In the lab, BrCuSe3 (Pmna) shows a volume of 24.80 Å³/atom (diffraction). BrCuSe3 in Pmna, #53 was studied in r²SCAN, where its volume equals 26.4 Å³/atom.

Within r²SCAN, SrV3O9 in C2221 is found to have a field gradient Vzz (Sr) of -4.94 ×10²¹ V/m², a field gradient's asymmetry (Sr) of 0.35, a quadrupole coupling size (Sr) of 36.4 MHz and a highest NQR line (Sr) of 6.01 MHz.

CoGa4IrSc2 in Amm2, #38 (-2% isotropic strain within the (001) plane) was studied in r²SCAN, where its lattice constant a equals 6.457 Å, its lattice constant b equals 4.005 Å, its lattice constant c equals 9.728 Å, its density equals 8.184 g/cm³, its mean distance to the nearest neighbour equals 2.523 Å and its shortest distance from Ir to its first shell of neighbours equals 2.518 Å.

Within Boltzmann equation in r²SCAN+U, with Sn's mass set to 47.9, LiNiO4Sn in Imma, #74 (temperature: 300, mass of: Sn, mass: 47.9) (remark: without scattering by spins) is found to have a lattice thermal conductivity along b at 300 K by the Boltzmann equation in r2SCAN+U, with one element's mass changed of 8.46 W/(m K) and a lattice thermal conductivity along c at 300 K by the Boltzmann equation in r2SCAN+U, with one element's mass changed of 8.45 W/(m K).

Within r²SCAN, In4Pd5Zn in P4/mmm, #123 is found to have an interband ε2 (3 eV) of 8.1 and an interband ε2 (5 eV) of 6.8.

Within r²SCAN, BaO8P2Pt in C2/m, #12 is found to have a field gradient Vzz (Ba) of -15.2 ×10²¹ V/m², a field gradient's asymmetry (Ba) of 0.19, a quadrupole coupling size (Ba) of 86.5 MHz, a highest NQR line (Ba) of 43.5 MHz, a field gradient Vzz (P) of -2.64 ×10²¹ V/m² and a field gradient's asymmetry (P) of 0.13.

Within r²SCAN, Ca2GeN4Sn in Pmn2_1, #31 is found to have an electron Frohlich coupling of 0.596, an electron polaron binding of 43 meV, an electron polaron mass of 0.24 m_e and a mean longitudinal polar phonon of 71 meV.

Within r²SCAN+rVV10, C12H11CdN5O6 in P-1, #2 is found to have an energy of formation of -0.16 eV/atom.

Pnma CoB(001) on P42/mnm SnO2(100), fit 2 was studied in r²SCAN+rVV10 (remark: this method failed a lab check: work of separation), where its work of separation equals 2.24 J/m².

W2CrSe4Te2 in P3m1 was studied in GW (G0W0 from r²SCAN), where its calculated band gap equals 0.85 eV.

Br12Ca3In5 in P-62m, #189 was studied in r²SCAN+rVV10, where its energy of formation equals -1.43 eV/atom.

Within r²SCAN+U, CsFeBP3O11 in Pnma is found to have a mean Bader charge (Cs) of 0.93 e, a mean Bader charge (Fe) of 2.12 e, a mean Bader charge (B) of 2.47 e, a mean Bader charge (P) of 3.91 e and a mean Bader charge (O) of -1.57 e.

Cl4F2Rb2Te in C2/m, #12 was studied in r²SCAN + spin-orbit coupling, where its valence spin splitting equals 0.00 meV, its valence spin splitting coefficient α equals 0.00 eV Å, its conduction spin splitting equals 0.00 meV and its conduction spin splitting coefficient α equals 0.00 eV Å.

Fe5Li6O12 in C2, #5 was studied in r²SCAN+U, where its calculated least direct gap equals 0.62 eV.

Within r²SCAN, Al11IrSr in C2/m, #12 is found to have a resistivity times mean free path along worst axis of 20.6 ×10⁻¹⁶ Ω m².

LaMg2Ga in Cmcm was studied in r²SCAN, where its unscreened plasma energy of free electrons equals 1.95 eV, its least unscreened plasma energy over polarisations equals 1.86 eV, its lowest plasmon equals 11.79 eV, its plasmonic quality −ε1/ε2 at 633 nm equals 0.33, its sunlight absorbed by an opaque piece equals 38 % and its daylight through a 10 nm film equals 18 %.